Computed values

| Compound | Symmetry | Case | Theory | Remark | Result | experiment |
|---|---|---|---|---|---|---|
| HfNi₉Al₂ | P4/mmm, no. 123 | - | r²SCAN | - | hyperbolic spectral bandwidth Δ(ħω) 0.00 eV; average interband ε₂ between 800 and 2500 nm 45 | - |
| SrLa₂O₄ | Fd3̄m, no. 227 | F_O center, in the growth environment that most promotes this defect | r²SCAN with HSE06 band edges | further charges may be stable | formation energy for E_F in the middle of the band gap -1.25 eV | - |
| W₂CoIr₉ | P4/mmm, no. 123 | - | r²SCAN | - | d_NN(W–Ir) 2.65 Å; smallest iridium–iridium separation d_min 2.71 Å; d_NN(Co–Ir) 2.72 Å | - |
| Sc₃ZnIn | Cmcm, no. 63 | - | r²SCAN | - | magnetization 0.21 T; spin polarization at E_F 9 % | - |
| KTa₀.₂₅Nb₀.₇₅O₃/KTaO₃ heterojunction (substrate: SrTiO₃(001)) | - | - | a dielectric-dependent hybrid + SOC | this method failed a lab check: barrier for electrons | CBO (second layer − the first layer) 0.579 eV | - |
| HoOsB₄ | Pbam, no. 55 | - | r²SCAN | - | average interband ε₂ between 800 and 2500 nm 20 | - |
| MgPtGe | F4̄3m, no. 216 | - | r²SCAN | - | average volume of magnesium atoms by Bader partitioning 5.8 Å3; average volume of platinum atoms by Bader partitioning 29.2 Å3; average volume of germanium atoms by Bader partitioning 20.0 Å3 | - |
| Pt₂NiAgCo₈ | P2/m, no. 10 | uniaxial strain ∥ [010]: +2% | BEEF-vdW | - | net spin moment 1.3 μB/atom | - |
| CaMo₆Te₆ | P6̄, no. 174 | - | r²SCAN+rVV10 | - | calculated energy band gap 0.0 eV | - |
| ZnC₃O₃N₅H₅ | Cc, no. 9 | - | r²SCAN+rVV10 | - | ρ_calc 2.33 g cm⁻³; E_compound − E_competing phases 60 meV atom⁻¹; E_coh per atom 4.65 eV/atom | - |
| Tl₃Sc₃PaS₈ | R3̄m, no. 166 | - | r²SCAN+rVV10 | - | conduction-band effective mass 1.50 m_0 | - |
| Ba₂ZnGe | P2₁/m, no. 11 | - | r²SCAN | - | Ge quadrupolar coupling constant C_Q (absolute value) 19.1 MHz; highest-frequency Ge NQR line 3.19 MHz | - |
| Zr₄Pt₂In₅ | P2/m, no. 10 | - | r²SCAN | - | Fermi-level DOS including spin-orbit effects 0.47 per eV per atom | - |
| Sr₂PdPtIn₄ | Amm2, no. 38 | - | r²SCAN | - | Fermi-level density of states 0.41 per eV per atom | - |
| RbScPuBr₆ | P3̄1c, no. 163 | - | r²SCAN+rVV10 | - | hull distance 33 meV atom⁻¹; E_coh per atom 3.88 eV/atom; ρ_calc 4.27 g cm⁻³; E_form (SOC) -1.887 eV/atom | - |
| Sb₃Te₂ | R3̄m, no. 166 | - | r²SCAN+rVV10, for the best-conducting or the mean polarisation | above a zero of ε1 at 0.96 eV that is too damped to count | lowest plasmon energy (best-conducting or mean polarization) 16.54 eV | - |
| BiScAlTe₃ | R3̄m, no. 166 | - | r²SCAN+D4 | - | ρ_calc 5.54 g cm⁻³; E_compound − E_competing phases 44 meV atom⁻¹ | - |
| La2MnO6 | C2/c | - | r²SCAN+U | - | Θ_CW -2.2 K | - |
| WPd₂ | Immm, no. 71 | - | r²SCAN | - | lattice parameter along the a axis 2.753 Å; b-axis lattice constant 3.938 Å; c-axis lattice parameter 8.206 Å | - |
| Ag₂SnSe₂S | Cmc2₁, no. 36 | n-type conduction | HSE06 + SOC | - | maximum S²σ/τ at 300 K 1.3 ×10¹⁰ W/(m K² s); maximum S²σ/τ at 600 K 3.6 ×10¹⁰ W/(m K² s); maximum S²σ/τ at 900 K 6.3 ×10¹⁰ W/(m K² s) | - |
| YCu₂Zn₂ | P4/nmm, no. 129 | - | r²SCAN | - | EFG V_zz (Y) 4.28 ×10²¹ V/m²; η of the EFG at Y 0.00 | - |
| orthorhombic InS | Pnnm | - | HSE06+D3(BJ) | - | calculated min. direct gap 2.471 eV | smallest direct gap 2.58 eV (orthorhombic, single crystal, 10 K, optical absorption) |
| SrPd₄Pt₂ | I4/mmm, no. 139 | - | r²SCAN | metallic, and in good metals electrons carry most of the heat | K/G 3.17; speed of sound (longitudinal) 4.18 km/s; shear wave velocity 1.97 km/s; average sound speed v_avg 2.22 km/s; Debye temperature 255 K; κ_L,min 0.67 W/m-K | - |
| GdZn₃N₃ | P6₃/mmc, no. 194 | - | HSE06 | - | calculated lowest direct bandgap 1.80 eV | - |